1. BAl2P3 [P3m1]: GGA-PBEsol (remark: without LO-TO splitting) highest phonon wavenumber at q = 0 (without LO–TO splitting) 704 cm^-1
2. ZnSiN2 [R3m]: SevenNet-l3i5+D3(BJ) (machine-learned potential) (remark: without LO-TO splitting) highest phonon wavenumber at q = 0 (without LO–TO splitting) 1046 cm^-1
3. Au2CuIn [P3m1]: PET-OMAD-S (machine-learned potential) (remark: without LO-TO splitting) highest phonon wavenumber at q = 0 (without LO–TO splitting) 205 cm^-1
4. PdTe2 [P-3m1], (0001) plane strained biaxially by +1.6%, remaining dimensions unchanged: SevenNet-0 (machine-learned potential) (remark: without LO-TO splitting) highest phonon wavenumber at q = 0 (without LO–TO splitting) 119 cm^-1
5. B2 AuZn, +1% uniaxial deformation along [111], cell otherwise fixed: MACE-MPA-0 (machine-learned potential) (remark: without LO-TO splitting) highest phonon wavenumber at q = 0 (without LO–TO splitting) 123 cm^-1
6. RuAgCu2 [P3m1]: r²SCAN (remark: without LO-TO splitting) highest phonon wavenumber at q = 0 (without LO–TO splitting) 241 cm^-1
7. AlZrC2 [R-3m]: GGA-PBEsol (remark: without LO-TO splitting) highest phonon wavenumber at q = 0 (without LO–TO splitting) 631 cm^-1
8. B2 AuLu [Pm-3m]: GGA-PBEsol (remark: without LO-TO splitting) highest phonon wavenumber at q = 0 (without LO–TO splitting) 90 cm^-1
9. rock-salt CsF: GGA-PBEsol (remark: without LO-TO splitting) highest phonon wavenumber at q = 0 (without LO–TO splitting) 119 cm^-1 [expt.: CsF (Fm-3m): highest zone-centre phonon = 127 cm⁻¹ (film, far-infrared transmission)]
10. ordered InP0.25As0.5Sb0.25 [I-42m]: r²SCAN (remark: without LO-TO splitting) highest phonon wavenumber at q = 0 (without LO–TO splitting) 309 cm^-1
11. TlBiS2 [R-3m]: GGA-PBEsol (remark: without LO-TO splitting) highest phonon wavenumber at q = 0 (without LO–TO splitting) 237 cm^-1
12. LiBGeSe4 [I-4]: GGA-PBEsol (remark: without LO-TO splitting) highest phonon wavenumber at q = 0 (without LO–TO splitting) 598 cm^-1
13. rutile SnO2: rigid-ion Morse (force field) (remark: without LO-TO splitting) highest phonon wavenumber at q = 0 (without LO–TO splitting) 857 cm^-1 [expt.: highest zone-centre phonon = 782 cm⁻¹ (rutile, single crystal, B2g, Raman active)]
14. WC-type NbN [P-6m2]: PET-OMAD-S (machine-learned potential) (remark: without LO-TO splitting) highest phonon wavenumber at q = 0 (without LO–TO splitting) 540 cm^-1
15. TaNb [Pm-3m]: GGA-PBEsol (remark: without LO-TO splitting) highest phonon wavenumber at q = 0 (without LO–TO splitting) 196 cm^-1
16. MgCd2MnS4 [Pm]: GGA-PBEsol (remark: without LO-TO splitting) highest phonon wavenumber at q = 0 (without LO–TO splitting) 327 cm^-1